Computed values

r²SCAN+rVV10 with independent particles and HSE06's gap, at long wavelengths gives rock salt NaI (lattice parameters and atomic positions from r2SCAN+rVV10) an index of refraction of 1.85 and an optical anisotropy Δn of 0.000. In experiments on it, the refractive index is 1.85 (single crystal).
r²SCAN, of the electrons alone, at long wavelengths predicts that Cs2In2O3 (P2_13) has an index of refraction of 2.094 and an optical anisotropy Δn of 0.000.
r2SCAN predicts that cristobalite-type BPO4 (lattice parameters and atomic positions from r2SCAN+rVV10) (remark: of the electrons alone, at long wavelengths) has an index of refraction of 1.60 and an optical anisotropy Δn of 0.00818. In experiments on it, the refractive index is 1.597 (high-cristobalite type, at 589 nm, mean index) and the size of the birefringence is 0.0052 (at 1014 nm).
revPBE+D3 predicts that LiI (Fm-3m) (remark: of the electrons alone, at long wavelengths) has an index of refraction of 2.09 and an optical anisotropy Δn of 0.000. In the lab, LiI (Fm-3m) shows a refractive index of 1.955 (at 589 nm, 298 K).
PBE predicts that KI (Fm-3m) (remark: of the electrons alone, at long wavelengths) has an index of refraction of 1.67 and an optical anisotropy Δn of 0.000. In experiments on it, the refractive index is 1.68 (rocksalt, single crystal).
HSE06, on the structure from r²SCAN+U, of the electrons alone, at long wavelengths gives MgV4O10 (Amm2) an index of refraction of 1.901 and an optical anisotropy Δn of 0.270.
r²SCANh gives α-SnS (Pnma) (remark: of the electrons alone, at long wavelengths) an index of refraction of 3.21 and an optical anisotropy Δn of 0.215. In the lab, SnS (Pnma) shows a refractive index of 3.6 (single crystal, doped, infrared reflectivity).
r²SCANh predicts that CaGa2O4 (Pna2_1) (remark: of the electrons alone, at long wavelengths) has an index of refraction of 1.78 and an optical anisotropy Δn of 0.0410. In experiments on CaGa2O4 (phase not stated), the refractive index is 1.751 (at 589 nm, least principal value).